Simulation summary

With PBEsol, we obtain for neutral Pt_Se (site 2 of 3) in a sheet of Ta2PtSe6 (27 atoms per supercell) a DOS near EF (about ±0.4 eV) of 0.169 states/eV per atom. Calculations on the As_Ga–O_As pair in zinc-blende GaAs with r2SCAN yield a metastable charge-state transition level (0/1-) referenced to the VBM of 0.85 eV. With rigid-ion Morse (force field), we obtain for orthorhombic SnZrO4 (Cmmm) (P = 2 GPa) a lowest zone-center optical phonon frequency (negative if imaginary) of 150.8 cm^-1. Calculations on orthorhombic VCo3Se2S2 (Cmm2) with r2SCAN yield a modulus of rigidity (G) of 23.9 GPa, an elastic modulus of 60.1 GPa, a Poisson's ratio of 0.26, a crystallographic density Dx of 4.77 g/cm³, a bulk modulus of 40.3 GPa and a universal anisotropy index A^U of 0.63. Calculations on p-type carriers in cubic Ca2NH (Fd-3m) with HSE06 + SOC yield a Seebeck coefficient at 900 K and a carrier concentration of 1e+18 cm⁻³ of 885 μV/K, a Seebeck coefficient at 900 K and a carrier concentration of 1e+19 cm⁻³ of 686 μV/K, a Seebeck coefficient at 900 K and a carrier concentration of 1e+20 cm⁻³ of 488 μV/K and a Seebeck coefficient at 900 K and a carrier concentration of 1e+21 cm⁻³ of 292 μV/K. Calculations on rhombohedral Rh3MgGe7 (R-3c) with r2SCAN yield a Rh 4d partial density of states at the Fermi level per eV per Rh atom of 0.18, a Ge 4s partial density of states at the Fermi level per eV per Ge atom of 0.040 and a Ge 4p partial density of states at the Fermi level per eV per Ge atom of 0.20. With r²SCAN + SOC, we obtain for orthorhombic RhTaGe (Pnma) (remark: The undoped crystal's own electrons and holes change the coefficient by 10 μV/K or more up to 10²¹ per cm³ at 300 K, up to 10²¹ at 600 K and up to 10²¹ at 900 K, and the second set's often at heavier doping and lower temperature too. Those values hang on the overlap, and on giving electrons and holes the same relaxation time. HSE06 gives these bands no gap) a Seebeck coefficient at zero doping and 300 K with 1/τ(E) ∝ DOS(E) of -23 μV/K, a Seebeck coefficient at zero doping and 600 K with 1/τ(E) ∝ DOS(E) of -28 μV/K and a Seebeck coefficient at zero doping and 900 K with 1/τ(E) ∝ DOS(E) of -25 μV/K. With r2SCAN, we obtain for monoclinic Cu2SiS3 (calculated at 300 K) an a-axis lattice thermal conductivity of 3.8 W/(m·K), a lattice contribution to the b-axis thermal conductivity of 3.8 W/(m·K) and a κph ∥ c of 4.6 W/(m·K). Experiment gives Cu2SiS3 (Cc) a thermal conductivity of 1.2 W/(m K) (low-temperature allotrope, polycrystal, 298 K). Calculations on monoclinic Sn3TiTe7S (Pm) with rVV10 yield a formation energy of -0.30 eV/atom. With r2SCAN, we obtain for Mg2Ga2Al3 (Cmmm) an Im ε_inter at ħω = 3 eV of 9.3 and an Im ε_inter at ħω = 5 eV of 2.0. Calculations on Cd4HgTe5 (R3m) with BEEF-vdW (remark: doubtful: the gap is so narrow that the bands may be crossed or inverted) yield a calculated band gap Eg of 0.11 eV. As measured, Cd4HgTe5 (alloy, F-43m) has a band gap of 1.05 eV (300 K, optical transmission). With r²SCAN+rVV10, we obtain for rhombohedral ScY3K4Te8 (R-3m) a V/N of 34.2 Å³ per atom. Calculations on tetragonal Tl2MgSiTe4 (I-42m) with r2SCAN yield a mh* (harmonic average over directions) of 0.547 mₑ, an isotropic shear modulus μ (Hill approximation) of 11.64 GPa, an E_VRH of 30.02 GPa, a second-order elastic constant C11 of 34.39 GPa, a second-order elastic constant C12 of 16.93 GPa and a second-order elastic constant C13 of 14.50 GPa. Calculations on monoclinic ordered Si0.5Ge0.5 (P21) (-3% [100] uniaxial strain, lateral dimensions fixed) with Tersoff (force field) yield an energy difference ΔE with respect to the unstrained lattice of 5.531 meV/atom and a tension-positive uniaxial stress of -2.968 GPa. With PET-OMAD-S (machine-learned potential), we obtain for tetragonal TlLi2Cl5 (I4mm) a lowest zone-center optical phonon frequency (negative if imaginary) of -31.24 cm^-1. Calculations on Ca3GaN3 (P21/c) with HSE06 yield a calculated min. direct gap of 3.37 eV and a bandgap calculated with spin–orbit coupling (SOC) of 3.36 eV. Calculations on BeO (P42/mnm) (+2% uniaxial strain along [110]) with HSE06+BSE yield a lowest direct exciton binding energy of 0.714 eV, a first bright exciton energy EX of 8.390 eV and a n(589 nm) with excitonic effects of 1.755. In the lab, unstrained BeO (P63mc) shows a refractive index of 1.73. In the lab, unstrained BeO (wurtzite, P63mc) shows an exciton binding energy of 175 meV. Calculations on tetragonal Rb2CaH4(001) grown on cuprite Cu2O(111), fit 2 with r²SCAN+rVV10 with HSE06 band edges yield a barrier height for holes going from Rb2CaH4 to Cu2O of -2.60 eV and a barrier height for electrons going from Cu2O to Rb2CaH4 of -0.126 eV. With PBEsol, we obtain for hexagonal GaAuTi4C2 (P-6m2) a lowest zone-center optical phonon frequency (negative if imaginary) of 56.52 cm^-1, a 300 K lattice-scattering resistivity in the basal plane of 34.63 μΩ cm, a phonon-induced electrical resistivity in the c direction at room temperature of 80.23 μΩ cm, an EPC constant λ of 0.701 and a mean free path of electrons at room temperature of 4.226 nm. Calculations on Nd3Ga (Pm-3m) with r2SCAN yield an Im ε_inter at ħω = 3 eV of 10 and an Im ε_inter at ħω = 5 eV of 8.4. Calculations on Pb3Si4Ge7 (R3m) with PBEsol yield a lowest zone-center optical phonon frequency (negative if imaginary) of 21.52 cm^-1. With HSE06 + SOC, we obtain for GaAs0.875P0.125/GaAs on GaAs(001) a barrier height for electrons going from GaAs0.875P0.125 to GaAs of -0.0641 eV, a barrier height for holes going from GaAs0.875P0.125 to GaAs of -0.0335 eV, a calculated bandgap of GaAs0.875P0.125 of 1.40 eV and a calculated bandgap of GaAs of 1.30 eV. With r²SCAN+U, we obtain for triclinic Li8Mn3CrP6O24 (P1) a formation energy of -2.51 eV/atom. Calculations on VBr2 (P-3m1) with r²SCAN+U+rVV10 yield a modulus of the bromine nuclear quadrupole coupling e²Qq/h of 21.9 MHz and a highest Br NQR frequency of 11.1 MHz. Calculations on ZnTi6N4 (P63/mmc) (double counting: following, bands: r2scan, kelvin: 600) with r²SCAN+DMFT at 600 K yield a DMFT magnetic-ion character of the band-edge states (lesser of the two edge values, 0 if there is no gap or a broad band defines it) of 0.00 %. Calculations on monoclinic CAsOF7 (Cm) with HSE06 yield a calculated band gap Eg of 7.74 eV. Calculations on monoclinic CaSiO3 (P21/m) with r2SCAN yield an average Bader volume of Ca of 12.4 Å³, an average Bader volume of Si of 2.8 Å³ and an average Bader volume of O of 16.8 Å³. With r2SCAN, we obtain for Co2Ni4B (I4/mmm) a crystallographic density Dx of 8.84 g/cm³, an E_hull (compound itself excluded from the hull) of 99 meV/atom, a cohesive energy per atom of 4.94 eV/atom and a D(EF) of 0.73 per eV per atom. With r²SCAN with HSE06 band edges, we obtain for thulium at the potassium position in orthorhombic KTaP2O6(P2O7) (P2_12_12_1, #19) (remark: further charges may be stable) a zero-phonon line for hole capture in charge state +1 of 3.79 eV, a reorganization energy for hole capture by the q = +1 defect of 0.99 eV, a mean phonon energy of the q → q + 1 hole-capture transition with q = +1 of 112 meV, a lower limit of the Huang-Rhys parameter for hole capture at q = +1 of 8.9, a crossing-point barrier for nonradiative multiphonon hole capture by the center in charge state +1 of 1.98 eV and a luminescence peak if a centre of charge +1 captures a hole radiatively of 2.80 eV. Calculations on cubic KB6(211) surface (Pm-3m) with r2SCAN yield a vacuum work function of 3.89 eV. Calculations on Fe_Be in tetragonal BeCN2 (I-42d) with HSE06 yield a charge-state transition level (2-/3-) referenced to the VBM of 5.36 eV and a charge-state transition level (2-/3-) under the CBM of 0.44 eV. Calculations on Cd_Ag in tetragonal Al2AgSc2 (P4/mbm) (substitution level 1/6) with SevenNet-l3i5 (machine-learned potential) (remark: doubtful: it relaxed to a cell whose proportions differ from the given one's by over 8%) yield a substitution energy E_sub of -0.10 eV.